[SevenNet-0 (machine-learned potential)] TaW [P4/nmm, no. 129], 2 + 2 superlattice: atomic volume = 17 Å^3/atom
[GGA-PBEsol] SrNb2C2 [P2/m, no. 10], -2% biaxial strain in the (001) plane: atomic volume = 17 Å^3/atom
[GGA-PBEsol] Ti [Fm-3m]: atomic volume = 17 Å^3/atom; vs experimental value: Ti (P63/mmc): volume = 17.64 Å³/atom (diffraction)
[GGA-PBEsol] MgZnGa [P63mc]: atomic volume = 17 Å^3/atom